Compound, Symmetry, Case, experimental value, Functional, Remark, Result
Na2CaGeCl6, "R3, No. 146", -, -, HSE06, -, theoretical band gap 5.06 eV
antifluorite Na2Se, -, -, "formation enthalpy -342 kJ/mol (298 K, thermochemical tables)", PBE, -, formation energy -1.07 eV/atom
beta-ZrSi, Cmcm, "+2.4% uniaxial strain along [010], other dimensions held", -, HISS, -, density of states N(E) averaged over approximately EF ± 0.2 eV 0.209 states/eV per atom; average electron speed at the Fermi level 6.212 10⁵ m/s; strain energy per atom 10.89 meV/atom; uniaxial stress (tension positive) 8.130 GPa
Zr2V3Ge4, P21/c, -, -, r²SCAN, -, magnetic moment per atom 0.06 μB per atom
TlDyTe4, "P4/nbm, No. 125", -, -, r²SCAN, -, density 7.20 g/cm³; ΔE vs. competing phases 16 meV/atom
SrTi2O5, "C2, No. 5", at a temperature of 300 K, -, r²SCAN, -, cubic anharmonic force as a percentage of the harmonic force at classical thermal displacements 14; percent of heat-carrying phonon scattering due to four-phonon processes 18; percentage contribution of tunneling to thermal conductivity 46
ordered Cd0.8Zn0.2Se, "I-4m2, No. 119", -, -, PET-OMat-S+D3(BJ) (machine-learned potential), -, C44 23.00 GPa; Poisson's ratio (Hill) 0.360; polycrystalline longitudinal elastic wave velocity vl 3.651 km s⁻¹; vt (polycrystal) 1.709 km s⁻¹; ΘD (elastic) 190.0 K
CdGeAsP, I212121, (001) surface, -, r²SCAN, -, surface energy 0.69 J/m²
SrLa2HfO6, "R3, No. 146", -, -, HSE06, -, theoretical Eg (direct) 5.97 eV; theoretical fundamental gap including spin–orbit effects 5.66 eV; theoretical minimum direct band gap with spin-orbit coupling 5.96 eV
RbMgBO3, "P213, No. 198", -, -, r²SCAN, -, formation energy -2.62 eV/atom
La4ZnIn2, "R-3m, No. 166", -, -, r²SCAN, -, bulk modulus B 40 GPa
Ba3ZnO, "Pm-3m, No. 221", -, -, r²SCAN+rVV10, -, Ba 5d projected DOS at the Fermi level (states/eV per Ba atom) 0.69; Zn 3d projected DOS at the Fermi level (states/eV per Zn atom) 0.007; O 2p projected DOS at the Fermi level (states/eV per O atom) 0.013
W2CrFe3, "R-3m, No. 166", -, -, r²SCAN, -, density 12.9 g/cm³
VMnGa, "I4mm, No. 107", -, -, LDA, -, formation energy -0.27 eV/atom
CoSn4, "Ccce, No. 68", -, -, r²SCAN, -, plasma frequency 3.80 eV; RMS Fermi velocity 5.78 ×10⁵ m/s; ρ0λ product 21.2 ×10⁻¹⁶ Ω m²; minimum plasma energy ħω_p 3.57 eV; maximum Drude plasma frequency 3.98 eV; product of bulk resistivity and mean free path (ρ0λ) along the optimal axis 19.7 ×10⁻¹⁶ Ω m²
ZnF2(110) on top of SrMg2As2(0001), -, -, -, r²SCAN+rVV10 with HSE06 band edges, -, valence band offset Ev(film) − Ev(substrate) -5.17 eV; conduction band offset Ec(film) − Ec(substrate) -0.876 eV
Mg3HgS3Te, "Pmm2, No. 25", -, -, PBEsol+D3(BJ), doubtful: it includes the strain energy of another functional's geometry, formation energy -1.02 eV/atom
InGa3P2Sb2, "P3m1, No. 156", (0001) plane strained biaxially by -1.5%, -, optB88-vdW, -, density of states N(E) averaged over approximately EF ± 0.2 eV 0.047 states/eV per atom
RbFeTeO6, P312, -, -, r²SCAN+SOC, -, spin-only magnetisation 0.25 T
CuAsS, P-3m1, -, "CuAsS (Pnma): volume 19.35 Å³/atom (298 K, diffraction)", PBEsol, -, average volume per atom 18.8 A^3/atom
YWN2, "Pnma, No. 62", -, -, r²SCAN, -, bulk modulus B 242 GPa
BaAg2TiS4(1 0 0), "I222, No. 23", -, -, r²SCAN+rVV10, -, surface ionization potential 5.64 eV
Pt2NbAl, P4/mmm, -, -, r²SCAN, -, interband ε2 at 3 eV 14; interband ε2 at 5 eV 11
Cu6Ga6Sn, Immm, -, -, r²SCAN, -, "L* (CIELAB colour) 90; CIELAB a* (+ red, − green) -1; b* 1; CIELAB chroma C* 2"
SrMgCu10, Pmmm, -, -, r²SCAN, -, density 7.09 g/cm³; ΔE vs. competing phases 29 meV/atom; E_coh 3.57 eV/atom; DOS(EF) 0.30 per eV per atom
Rb2SrThS4, "P2/m, No. 10", Sr antisite on the Th site, -, r²SCAN+rVV10 with HSE06 band edges, further charges may be stable, unpaired electron count at charge 0 0.00; unpaired electron count at charge -1 1; unpaired electron count at charge -2 0.00
CuPd5Te8, "F-43m, No. 216", -, -, r²SCAN+rVV10, -, real part of the dielectric function at 633 nm -3.2; imaginary part of the dielectric constant at a wavelength of 633 nm 17
Tl3NiMn2F9, "P-3m1, No. 164", -, -, r²SCAN+U shifted to the HSE06 gap, -, direct-transition absorption onset at α = 1 × 10⁴ cm⁻¹ 4.67 eV; theoretical offset of the absorption onset above the band gap 0.12 eV; direct-transition absorption onset at α = 10 × 10⁴ cm⁻¹ 5.16 eV; coefficient of direct absorption for 589 nm light 0.00 per μm; theoretical maximum power conversion efficiency of a 0.5 μm thick solar cell from direct absorption 0.0 %
YRh2B2C, I4/mmm, "(101) surface, ending in half a plane of Y over Rh", -, r²SCAN, -, electron work function 3.23 eV
CuPt-ordered Ga0.5Al0.5As, "R3m, No. 160", "Al self-interstitial, at the defect's most favorable μ limit", -, r²SCAN with HSE06 band edges, -, formation energy E_f of the defect with charge +3 for a Fermi level at the top of the valence band 1.06 eV
NbW4, "I4/mmm, No. 139", -, -, MS-B86bl, -, theoretical band gap 0.00 eV
ordered Hg0.5Zn0.5Te, "P-4m2, No. 115", -, -, r²SCAN, -, density 6.80 g/cm³; ΔE vs. competing phases 13 meV/atom; E_coh 1.99 eV/atom